Task: estimate the r2SCAN result for a F dopant on an O site (F(O)) (3-fold site) in CsNO3Os (Pnma, #62) (1 in 12) (remark: doubtful).
Answer: largest atomic spin magnetic moment 0.308 μB

Q: What does PBEsol+U give for T-phase BiFeO3?
A: The largest atomic spin magnetic moment is 3.987 μB.
In the lab, BiFeO3 (R3c) shows an ordered moment of 3.75 μB (for Fe).

Task: estimate the vdW-DF2 result for CoIr2Ru (I4/mmm, #139) (remark: doubtful: the cells may be in different spin or electronic states, so their differences needn't come from the stated change).
Answer: largest atomic spin magnetic moment 0.000 μB

Task: estimate the TM result for ilmenite NiO3Ti (R-3, #148).
Answer: largest atomic spin magnetic moment 1.598 μB
As measured, it has an ordered moment of 2.2 μB (trigonal, for Ni, 4.2 K).

Task: estimate the PBEsol result for RaMoF6 (R-3m) (-1% biaxial strain in the (11-20) plane).
Answer: largest atomic spin magnetic moment 1.669 μB, strain energy per atom 1.173 meV per atom and avg. in-plane stress (+ = tension) -0.952 GPa

Q: What does LDA (VWN) give for MnSe (P-3m1, #164)?
A: The largest atomic spin magnetic moment is 3.890 μB.

Q: What does AM05 give for F6HgRh (R-3, #148)?
A: The largest atomic spin magnetic moment is 0.625 μB.

Task: estimate the PBEsol result for BiCrTe2 (R-3m, #166) (at 3 GPa) (remark: doubtful: a reported test of magnetic order or of stability may not show what is said of it).
Answer: largest atomic spin magnetic moment 2.656 μB

Task: estimate the HSE06 result for the (0 1 0) face of O4TaTi (P2/c, #13) (11.3 Å film).
Answer: largest atomic spin magnetic moment 0.754 μB

Task: estimate the HSE06+D3(BJ) result for S3SeSnV (Pm, #6).
Answer: largest atomic spin magnetic moment 1.234 μB

Q: What does HLE17 give for the (010) surface of SrVO3 (P21/m) (7.9 Å film) (remark: doubtful)?
A: The largest atomic spin magnetic moment is 1.010 μB.

Task: estimate the PBEsol result for CrEuO4 (I41/amd, #141).
Answer: largest atomic spin magnetic moment 6.380 μB

Q: What does HSE06 give for O6RuScSr2 (Fm-3m, #225) (remark: not the ground state)?
A: The largest atomic spin magnetic moment is 1.825 μB.
Measurements on O6RuScSr2 (P21/c) find an ordered moment of 1.97 μB (for Ru, 3 K, neutron powder diffraction).

Q: What does PBEsol give for F6NiPd (R-3, #148) (spins up-up-down-down)?
A: The largest atomic spin magnetic moment is 1.503 μB and the total energy relative to the ferromagnetically initialised calculation is 9.977 meV per Ni atom.

Task: estimate the EV93 result for a C dopant on a N site (C(N)) in tetragonal ADA (AsH6NO4) (1 in 4) (remark: doubtful: the cell's symmetry or starting geometry may have kept it from a lower structure).
Answer: largest atomic spin magnetic moment 0.204 μB

Task: estimate the PBEsol+SOC result for Ni5Pr (P6/mmm, #191) (+2.4% biaxial strain in the (0001) plane) (remark: doubtful).
Answer: largest atomic spin magnetic moment 1.695 μB

Task: estimate the PBEsol+U result for F6SrV (R-3m, #166) (-1% biaxial strain in the (11-20) plane).
Answer: largest atomic spin magnetic moment 0.970 μB

Task: estimate the r2SCAN+rVV10 result for Ac2MnO6Zn (C2/m, #12).
Answer: largest atomic spin magnetic moment 2.629 μB

Task: estimate the r2SCAN result for Ba2Ni3O5 (Immm) (on the lattice of Ba2Cu3O5) (remark: doubtful: two programs disagree under PBEsol).
Answer: largest atomic spin magnetic moment 1.621 μB

Task: estimate the LDA result for wolframite-type NiMoO4 (P2/c) (remark: not the ground state).
Answer: largest atomic spin magnetic moment 1.449 μB
Experiment gives NiMoO4 (C2/m) an ordered moment of 1.62 μB (for Ni, 1.5 K, neutron powder diffraction).

Task: estimate the PBEsol0 result for CrRbS2 (R3m, #160) (+2% biaxial strain in the (10-10) plane).
Answer: largest atomic spin magnetic moment 3.026 μB, strain energy per atom 6.709 meV per atom and avg. in-plane stress (+ = tension) 2.507 GPa

Q: What does HSE06 give for F6NaRh (R-3, #148) (-2.4% biaxial strain in the (0001) plane)?
A: The largest atomic spin magnetic moment is 1.363 μB.

Task: estimate the HSE06 result for O6OsSr2Zn (C2/m, #12).
Answer: largest atomic spin magnetic moment 1.395 μB